Simulation summary

r2SCAN+rVV10 shifted to the HSE06 gap gives Ba3Sr2As3 (P63/mcm) a calculated absorption onset relative to the band gap of 0.51 eV, a direct-transition absorption onset at α = 10 × 10⁴ cm⁻¹ of 1.90 eV, an α at 589 nm (direct transitions only) of 11 per μm and an ideal solar cell efficiency for a 0.5 μm thick absorber with direct absorption only of 12.2 %. DFT-r2SCAN predicts that Ga on the Mg site adjacent to B on the Mg site in rocksalt MgO (remark: B_Mg–Ga_Mg(-2) has rearranged away from the named sites) has a metastable ε(1−/2−) − E_v of 4.93 eV. r2SCAN+rVV10 gives La3MgN (Pm-3m) a ħω_p of 4.25 eV, an RMS Fermi velocity of 4.75 ×10⁵ m/s and a resistivity–mean free path product (ρλ) of 13.4 ×10⁻¹⁶ Ω m². DFT-r2SCAN gives monoclinic La3Ni2Ga4 (C2/m) a reflectivity for light of wavelength 450 nm of 54 %, a reflectivity for light of wavelength 550 nm of 50 %, a reflectivity for light of wavelength 633 nm of 54 % and a reflectivity for light of wavelength 650 nm of 55 %. DFT-r2SCAN gives chalcopyrite-type ZnSiP2 (-0.8% biaxial strain parallel to (001)) a calculated band gap E_g of 1.62 eV. In experiments on ZnSiP2 (chalcopyrite, I-42d), the band gap is 2.1 eV (earlier experiments on single crystals). DFT-r2SCAN gives CaZn4Al2 (I4/mmm) a shortest Al–Al distance of 2.60 Å, a shortest Zn–Zn distance of 2.61 Å and a NN Ca–Zn separation of 2.95 Å. r2SCAN with HSE06 band edges predicts that interstitial H in Cs4Mg3H10 (Cmce) (in equilibrium with the phases into which the crystal would decompose) has a formation energy for E_F in the middle of the band gap of 1.30 eV. DFT-r2SCAN predicts that cubic Co2NbSn (Fm-3m) has a stiffness matrix element C11 of 267 GPa, a stiffness matrix element C12 of 148 GPa and a stiffness matrix element C44 of 109 GPa. r2SCAN+rVV10 gives cubic Cs4CaCd3Cl12 (Im-3m) an average electron effective mass of 0.38 mₑ. r2SCAN+rVV10 gives Ra3MnThS6 (R-3c) a NN Mn–S separation of 2.63 Å, a NN Th–S separation of 2.79 Å and a NN Ra–S separation of 3.25 Å. DFT-r2SCAN predicts that hexagonal BaPt3Au2 (P6/mmm) has a bulk modulus K of 138 GPa. DFT-r2SCAN predicts that monoclinic Zn2AlAsO6 (C2/c) has a calculated band gap E_g of 3.08 eV. DFT-r2SCAN gives orthorhombic NbPdPt (Pmmm) a ħω_p of 6.00 eV, an RMS Fermi velocity of 6.10 ×10⁵ m/s, a resistivity–mean free path product (ρλ) of 8.64 ×10⁻¹⁶ Ω m², a ħω_p,min of 3.82 eV, a Drude plasma energy (maximum over directions) of 7.57 eV and a figure of merit ρλ along the optimal transport axis of 5.54 ×10⁻¹⁶ Ω m². DFT-r2SCAN gives monoclinic Y5Ga4 (C2/m) a modulus of rigidity of 41.0 GPa, a Young's modulus E of 101 GPa, a Poisson's ratio (μ) of 0.24, a crystallographic density D_x of 5.38 g/cm3, a hydrostatic bulk modulus of 62.3 GPa and an elastic anisotropy (universal index) of 1.1. DFT-r2SCAN gives LiCu3TiTe4 (P-43m) (+3% biaxial strain in the (111) plane) a min. optical phonon freq. at Γ (imag. as negative) of 60.15 1/cm, a one-third of the trace of the high-frequency dielectric tensor of 8.241 and a directionally averaged long-wavelength refractive index of 2.871. MACE-MPA-0 (machine-learned potential) gives tetragonal CaMgAsBr (P4/nmm) a min. optical phonon freq. at Γ (imag. as negative) of -48.40 1/cm.